Calculated properties

Formula, Space group, System, Method, Result, lab value
alpha-MgH₂, -, uniaxially strained by +1% along [110], DFT-PBEsol, cell volume per atom 10.1 Å3/atom, unstrained MgH2 (P42/mnm): volume = 10.27 Å³/atom (diffraction)
Rb2CoCl4F2, I4/mmm, -, r²SCAN+rVV10, calculated density 3.25 g/cm3; E_hull (compound itself excluded from the hull) 50 meV/atom; cohesion energy 3.36 eV/atom, -
Li₂SiF₆, P3̄1m, spin-paired calculation, DFT (r2SCAN), cell volume per atom 9.0 Å3/atom, -
RbCdAuS₂, Pcca, -, r²SCAN+rVV10, calculated density 5.73 g/cm3; E_hull (compound itself excluded from the hull) 3 meV/atom; cohesion energy 3.26 eV/atom, -
L12 NbRh₃, -, lattice fixed to that of HfRh₃, DFT (r2SCAN), average DOS within approximately ±0.2 eV of the Fermi level 0.560 states/eV per atom; avg. Fermi velocity v_F 5.272 10⁵ m/s, -
GaAl₅As₆, P3m1, "silicon substituting for gallium (Si_Ga), 1 of 4 replaced", DFT-PBEsol, substitution energy 1.24 eV, -
Pd₂SbI₂, R3m, -, isotropic Eliashberg theory in PBEsol, superconducting transition temperature from isotropic Eliashberg theory 0.1 K, -
Pd3P2S8, P-3m1, -, r²SCAN+rVV10, enthalpy of formation -0.38 eV/atom, -
Th₂SiTe₂, P3̄m1, -, r²SCAN+rVV10, calculated density 7.11 g/cm3; cohesion energy 5.57 eV/atom, -
ordered Ga₀.₅Al₀.₅P, P3m1, -, SCAN, cell volume per atom 20.5 Å3/atom, -
Rh₃InH, Pm3̄m, -, DFT (r2SCAN), net magnetization 0.00 Bohr magnetons per atom, -
TiW₃Al₂C₂, P3m1, -, DFT (r2SCAN), "elastic constant C33 345.1 GPa; elastic constant C44 153.1 GPa; isotropic Poisson ratio (VRH) 0.253; speed of sound (longitudinal, polycrystalline) 5.812 km/s; transverse sound velocity v_t of the polycrystalline aggregate 3.341 km/s; θ_D from the mean sound velocity 467.1 K", -
L12 ScAl₃, -, -, DFT (LDA), lowest q = 0 optical phonon frequency ν_opt (minus sign if imaginary) 242.9 cm⁻¹, -
HfMoN, P3m1, -, DFT-PBEsol, lowest q = 0 optical phonon frequency ν_opt (minus sign if imaginary) 138.5 cm⁻¹, -
KOH·4H₂O, Amm2, -, r²SCAN+rVV10, calculated density 1.83 g/cm3; E_hull (compound itself excluded from the hull) 28 meV/atom; cohesion energy 3.57 eV/atom, -
TiW₇, Im3̄m, -, DFT-PBEsol, electron MFP at 300 K 23.82 nm, -
cubic perovskite LiBaH₃, -, -, r²SCAN+rVV10, calculated density 3.88 g/cm3; E_hull (compound itself excluded from the hull) -65 meV/atom; cohesion energy 2.82 eV/atom, "density = 3.756 g/cm³ (perovskite, X-ray powder diffraction)"
IrAu, Pm3̄m, -, DFT (r2SCAN), average DOS within approximately ±0.2 eV of the Fermi level 1.590 states/eV per atom; avg. Fermi velocity v_F 3.631 10⁵ m/s, -
LiAsTeS, Pm, -, r²SCAN+D4, calculated density 4.23 g/cm3, -
Ba₂LuUO₆, Fm3̄m, -, r²SCAN+U, theoretical lowest direct bandgap 2.89 eV, -
alpha-TiNBr, Pmmn, -, HSE06+D3, theoretical lowest direct bandgap 1.59 eV; calculated density 4.49 g/cm3, -
Sr₂CrRuO₆, R3̄, -, DFT-PBE, theoretical lowest direct bandgap 0.31 eV, -
SrCa(CO3)2, Pmc21, -, DFT (r2SCAN), calculated density 3.34 g/cm3; E_hull (compound itself excluded from the hull) 3 meV/atom; cohesion energy 6.06 eV/atom, -
KTlBi2S4, P2/m, -, a fit to the RPA's screening (on r²SCAN's bands), range-separation parameter 1.19 Å⁻¹, -